First-principles data

We ran DFT (r2SCAN) on orthorhombic Nd3ReO7 (Cmcm, orthorhombic) and found that its electron DOS effective mass is 5.6 m_e, its effective density of states at the conduction band edge at 300 K is 3.3e+20 cm^-3, its ΔE to next CB (same spin) is 0.64 eV, its effective mass of a hole (m*_h) is 3.5 m_e, its hole DOS mass m_dh is 5.2 m_e and its effective valence band density of states (300 K) is 3e+20 cm^-3.
When a film of P4_2/mnm MoO2(101) on F-43m ScPtSb(110) is calculated with r2SCAN+rVV10, the shortest interatomic distance across the interface is 1.98 Å and the dipole-induced potential shift at the interface is -0.45 eV.
When Mg2MnSnO6 (R3) (at 600 K) is calculated with r2SCAN+U, the cubic anharmonic force as a percentage of the harmonic force at classical thermal displacements is 20, the percent 4-phonon contribution to τ⁻¹ of heat-carrying phonons is 5 and the wave-like tunneling share of κ_L in percent is 8.
When monoclinic AsOF (Cc, monoclinic) is calculated with DFT (r2SCAN), the index of refraction for b-polarized light is 1.657, the n_a is 1.662 and the refractive index for light polarized along z is 1.840.
When Ge on P's site in fibrous red P (P-1) (site 2i at 0.29 0.37 0.33) is calculated with r2SCAN+rVV10 with HSE06 band edges, the number of unpaired electrons (q = +1) is 0.00, the number of unpaired electrons (q = 0) is 1 and the number of unpaired electrons (q = -1) is 0.00.
We ran DFT (r2SCAN) on tetragonal Y2PdN2 (I4/mmm, tetragonal) and found that its volume per atom is 15 A^3/atom.
When CdZn3S4 (P-4m2) (on the lattice of CdZn3Se4) is calculated with DFT-PBEsol, the computed direct band gap is 1.179 eV. In experiments on Cd0.25Zn0.75S (alloy, P63mc), the band gap is 3.2 eV (film, optical absorption).
We ran r2SCAN+rVV10 on orthorhombic Ba4TeS3 (Cmmm, orthorhombic) and found that its computed smallest direct gap is 2.07 eV and its computed energy gap including spin-orbit interaction is 1.93 eV.
We ran HSE06+D3(BJ) on trigonal TaW3S5Te3 (P3m1, trigonal) and found that its electronic density of states near the Fermi level (within about 0.4 eV) is 0.168 states/eV per atom.
When rhombohedral Mg2Hg2S3Se (R3m, rhombohedral) ((11-20) plane strained biaxially by -3%) is calculated with MACE-MPA-0 (machine-learned potential) (remark: without LO-TO splitting), the highest-frequency Γ mode without LO–TO splitting is 345 cm^-1.
When tetragonal Y2InAlC (P4/mmm, tetragonal) is calculated with DFT (r2SCAN), the lightness in the CIE L*a*b* color space is 79, the a* value is 4, the CIE b* is 0.00 and the C* value in CIELAB color space is 4.
When monoclinic RbO3 (P2_1/c, monoclinic) is calculated with r2SCAN and HSE06, the position of the strongest infrared absorption band is 874 cm^-1, the I_IR of the strongest band is 437 km/mol, the summed IR intensity ΣI_IR is 722 km/mol and the wavenumber of the highest-lying longitudinal polar phonon is 1085 cm^-1.
We ran DFT (r2SCAN) on GdFe2B2 (I4/mmm) and found that its imaginary part of the interband dielectric function at 3 eV is 14 and its imaginary part of the interband dielectric function at 5 eV is 8.8.
We ran DFT (r2SCAN) on NpF3 (P63/mmc) and found that its cohesive energy per atom is 5.90 eV per atom, its volumetric mass density is 9.12 g/cm^3 and its formation enthalpy with spin-orbit coupling is -4.082 eV per atom. Experiment gives NpF3 (P-3c1) a density of 9.12 g/cm³ (given as specific gravity).
We ran DFT-PBEsol on tetragonal Ti2Fe2Rh2GaAl (P-4m2, tetragonal) and found that its ΔE_f is -0.7 eV per atom.
When TaIrCo (P63/mmc) is calculated with hybrid DFT (HSE06), the computed E_g is 0.0 eV.
When rock-salt BaS is calculated with hybrid DFT (HSE06), the volume per atom is 33 A^3/atom. In the lab, it shows a volume of 32.58 Å³/atom (diffraction).
We ran r2SCAN+rVV10 on a film of P2/c ScTaO4(110) on F-43m InP(110) and found that its work of separation per unit area is 0.488 J m⁻², its shortest interatomic distance across the interface is 2.23 Å and its dipole-induced potential shift at the interface is -0.291 eV.
When monoclinic LiTlHg2Br6 (C2/c, monoclinic) is calculated with r2SCAN+rVV10, the formation energy relative to the convex hull is 79 meV per atom, the cohesive energy per atom is 2.23 eV per atom, the volumetric mass density is 5.48 g/cm^3 and the formation enthalpy with spin-orbit coupling is -0.774 eV per atom.
We ran r2SCAN+rVV10 on Pna21 CdP2(100) on Fm-3m HfO2(110) and found that its work of separation per unit area is 0.997 J m⁻², its shortest interatomic distance across the interface is 2.22 Å and its dipole-induced potential shift at the interface is 1.09 eV.
We ran PBEsol+DMFT on hexagonal Rh4Co5Ni (P-6m2, hexagonal) and found that its largest persistent d-electron local moment in the paramagnet is 0.934 μ_B, its maximum instantaneous local moment of a d shell is 1.679 μ_B and its quasi-particle mass in units of the bare band mass is 2.149.
When substitutional Pt on the Mo site in 2H-MoS2 is calculated with r2SCAN+rVV10 with HSE06 band edges, the E(0/+) - E_VBM is 0.14 eV, the E_CBM - E(0/+) is 1.33 eV, the E(-/0) - E_VBM is 0.72 eV, the E_CBM - E(-/0) is 0.76 eV, the E(2-/-) - E_VBM is 1.34 eV and the E_CBM - E(2-/-) is 0.13 eV.
When orthorhombic UFeSi (Pnma, orthorhombic) is calculated with DFT (r2SCAN), the shear modulus is 53 GPa.
When trigonal RbCr(SO4)2 (P-3, trigonal) is calculated with r2SCAN+U (remark: without LO-TO splitting), the highest-frequency Γ mode without LO–TO splitting is 1277 cm^-1.